Laboratory data

By experiment, one obtains for CeVO4 (zircon, I41/amd, Z = 4, powder, XRD) a unit-cell volume of 353.5 Å³.
By experiment, one obtains for NiTe2 (P-3m1, 3 atoms per cell, 295 K, powder X-ray diffraction) a unit-cell volume of 67.8 Å³.
Measurements on CsNO3 (high-temperature cubic, Pa-3, 40 atoms per cell, above 161 C) yield a unit-cell volume of 724.2 Å³.
Measurements on CuH4C3SN3 (P21/c, 48 atoms per cell, 296 K, diffraction) yield a unit-cell volume of 498.2 Å³.